Sr2AuP (Fm-3m) by r²SCAN+rVV10 → shear modulus 31.1 GPa, Young's modulus 77.7 GPa, Poisson ratio 0.25, density 6.43 g/cm³, hydrostatic bulk modulus 51.7 GPa, universal anisotropy index 0.61
KNaSi2O5 (P21/c) by r²SCAN → shear modulus 27.8 GPa, Young's modulus 69.2 GPa, Poisson ratio 0.25, density 2.70 g/cm³, hydrostatic bulk modulus 44.0 GPa, universal anisotropy index 0.59
Ti4Fe2As3 (Amm2) by r²SCAN → shear modulus 86 GPa, Young's modulus 216 GPa
ordered LaGa0.75Al0.25 (Pmm2) by r²SCAN → shear modulus 21.2 GPa, Young's modulus 55.4 GPa, Poisson ratio 0.30, density 5.78 g/cm³, hydrostatic bulk modulus 46.9 GPa, universal anisotropy index 3.0
Ti5Co4Al (P4/mmm) by r²SCAN → shear modulus 81.5 GPa, Young's modulus 207 GPa, Poisson ratio 0.27, density 6.00 g/cm³, hydrostatic bulk modulus 150 GPa, universal anisotropy index 0.21
Sc4PtC2 (Cmcm) by r²SCAN → shear modulus 55.3 GPa, Young's modulus 145 GPa, Poisson ratio 0.31, density 5.86 g/cm³, hydrostatic bulk modulus 126 GPa, universal anisotropy index 0.32
BaPd3Ga2 (P6/mmm) by r²SCAN → shear modulus 43.2 GPa, Young's modulus 114 GPa, Poisson ratio 0.31, density 8.56 g/cm³, hydrostatic bulk modulus 100 GPa, universal anisotropy index 0.06
WC-type MoN (P-6m2) by r²SCAN → shear modulus 180 GPa, Young's modulus 465 GPa, Poisson ratio 0.29, density 9.06 g/cm³, hydrostatic bulk modulus 369 GPa, universal anisotropy index 0.45; vs experimental value: MoN (P63mc): shear modulus 190 GPa (ultrasonic sound velocities); MoN (hexagonal delta, P63mc): bulk modulus 335 GPa (powder, synchrotron XRD in diamond-anvil cell); MoN (hexagonal): density 9.18 g/cm³ (theoretical (full) density)